When MgHfTeO6 (space group #163) is calculated with r²SCAN, the atomic volume is 12 Å³ per atom.
When BaCdSb2 (space group #129) is calculated with SG4, the atomic volume is 30 Å³ per atom.
When BaNiO3 (P63/mmc) is measured, the volume is 13.20 Å³/atom (diffraction). We ran OFR2 on hexagonal perovskite BaNiO3 and found that its atomic volume is 13 Å³ per atom.
When GaTc3O12 (space group #161) is calculated with r²SCAN, the atomic volume is 18 Å³ per atom.
We ran r2SCAN+rVV10 on TiHfSSe3 (space group P3m1) (at 1 GPa) and found that its atomic volume is 22 Å³ per atom.
When La4As2O3S6 (space group #45) is calculated with r²SCAN, the atomic volume is 23 Å³ per atom.
We ran HISS on GeSi2C2Sn (space group I-4m2) and found that its atomic volume is 15 Å³ per atom.
When InGaSe2Te2 (space group #1) is calculated with r²SCAN, the atomic volume is 30 Å³ per atom.
When SnGe2Se2S (space group #36) is calculated with r2SCAN+rVV10, the atomic volume is 32 Å³ per atom.
When La5O4(TeO3)2Cl3 (space group #12) is calculated with r²SCAN, the atomic volume is 19 Å³ per atom.
We ran r²SCAN on La6YAl2 (space group C2/m) and found that its atomic volume is 33 Å³ per atom.
When PuH2Br (space group #166) is calculated with r2SCAN+rVV10, the atomic volume is 17 Å³ per atom.
When TiCo2Zn (space group #225) (non-spin-polarized) is calculated with r²SCAN, the atomic volume is 12 Å³ per atom.
When PtCuSb (space group Cmce) is calculated with r²SCAN, the atomic volume is 18 Å³ per atom.
When TaNbW2C2 (space group #156) is calculated with PBEsol, the atomic volume is 13 Å³ per atom.
When Nb6ReAl (space group Pm-3) is calculated with r²SCAN, the atomic volume is 17 Å³ per atom.